MnCo$_{2}$P$_{2}$ in I4/mmm; r2SCAN meta-GGA; average volume per atom: 12.3 Å³/atom
TlSbSe$_{2}$ in R3m; r2SCAN+rVV10; average volume per atom: 28.4 Å³/atom [lab value: TlSbSe2 (Cmmm): volume = 28.21 Å³/atom (diffraction)]
palladium in Fm-3m; SCAN; average volume per atom: 14.8 Å³/atom [lab value: volume = 14.75 Å³/atom (diffraction)]
rutile-type silica, ε_[110] = -1.2%, uniaxial; PET-OMAD-S (machine-learned potential); average volume per atom: 7.8 Å³/atom [lab value: unstrained SiO2 (P42/mnm): volume = 7.75 Å³/atom (diffraction)]
Si$_{5}$N$_{7}$ in P-1; r2SCAN meta-GGA; average volume per atom: 10.2 Å³/atom
ordered Ga$_{0.5}$Al$_{0.5}$P in P3m1; PBEsol+D3; average volume per atom: 20.4 Å³/atom
Li$_{8}$Ag$_{3}$O$_{8}$ in Pmm2; GGA-PBE; average volume per atom: 11.3 Å³/atom
TaTiC2 in P4/mmm; PET-OMAD-S (machine-learned potential); average volume per atom: 10.4 Å³/atom
WMoCSi in Pmm2; r2SCAN meta-GGA; average volume per atom: 12.9 Å³/atom
CoIr$_{2}$Al$_{3}$ in P-3m1; GGA-PBEsol; average volume per atom: 12.8 Å³/atom
antimony oxychloride in C2/m; r2SCAN meta-GGA; average volume per atom: 22.9 Å³/atom [lab value: SbOCl (P21/c): volume = 22.66 Å³/atom (diffraction)]
U$_{2}$OsC$_{2}$ in I4/mmm; GGA-PBE; average volume per atom: 14.9 Å³/atom
LiRuWO6 in P-421m; r2SCAN+U; average volume per atom: 10.7 Å³/atom
Cs$_{3}$ScSb$_{2}$ in Ibam; r2SCAN meta-GGA; average volume per atom: 48.3 Å³/atom
alpha-germanium telluride, +2.4% (0001) biaxial strain; GGA-PBE; average volume per atom: 28.6 Å³/atom [lab value: unstrained GeTe (Fm-3m): volume = 26.81 Å³/atom (diffraction)]
cubic diamond (carbon); PBE+D3(BJ); average volume per atom: 5.7 Å³/atom [lab value: volume = 5.67 Å³/atom (323 K, diffraction)]
Ta$_{2}$Be$_{2}$Ge in P4/mbm, spin-restricted; r2SCAN meta-GGA; average volume per atom: 12.9 Å³/atom
KV$_{3}$O$_{5}$ in P1; r2SCAN+U; average volume per atom: 12.0 Å³/atom
InGaAsP in Pmm2, 1 + 1 superlattice; GGA-PBE; average volume per atom: 25.0 Å³/atom
CuMg$_{4}$Ni$_{2}$O$_{8}$ in P-1; r2SCAN+U; average volume per atom: 9.7 Å³/atom
sphalerite zinc selenide; PET-OMAD-S+D3(BJ) (machine-learned potential); average volume per atom: 21.7 Å³/atom [lab value: volume = 22.55 Å³/atom (diffraction)]
rubidium hexafluorotantalate in F-43m; GGA-PBE; average volume per atom: 23.6 Å³/atom
SrMg$_{2}$Bi$_{2}$ in P-3m1; PET-MAD-S 1.6 (machine-learned potential); average volume per atom: 32.4 Å³/atom
Ag$_{2}$HgSnS$_{4}$ in I-42m; r2SCAN meta-GGA; average volume per atom: 24.7 Å³/atom
K$_{4}$Fe$_{3}$F$_{12}$ in R-3m; GGA-PBE; average volume per atom: 14.8 Å³/atom [lab value: volume = 14.18 Å³/atom (296 K, diffraction)]
thallium(I) sulfide in P-3m1; HSE06+D3; average volume per atom: 28.9 Å³/atom [lab value: volume = 28.71 Å³/atom (diffraction)]
Lu$_{2}$BiO$_{4}$I in P4mm; optB86b-vdW; average volume per atom: 17.6 Å³/atom
ZrFe$_{6}$Ge$_{6}$ in P6/mmm; r2SCAN meta-GGA; average volume per atom: 13.9 Å³/atom [lab value: volume = 13.59 Å³/atom (diffraction)]
zinc-blende ZnS in F-43m; Stillinger-Weber (force field); average volume per atom: 19.7 Å³/atom [lab value: volume = 19.84 Å³/atom (diffraction)]
sodium indate in R-3m, +1.2% (0001) biaxial strain; SevenNet-l3i5 (machine-learned potential); average volume per atom: 13.2 Å³/atom
AlCu in Pmma; r2SCAN meta-GGA; average volume per atom: 13.0 Å³/atom [lab value: AlCu (C2/m): volume = 14.03 Å³/atom (diffraction)]
NiOsSb4 in P21/c; r2SCAN meta-GGA; average volume per atom: 21.8 Å³/atom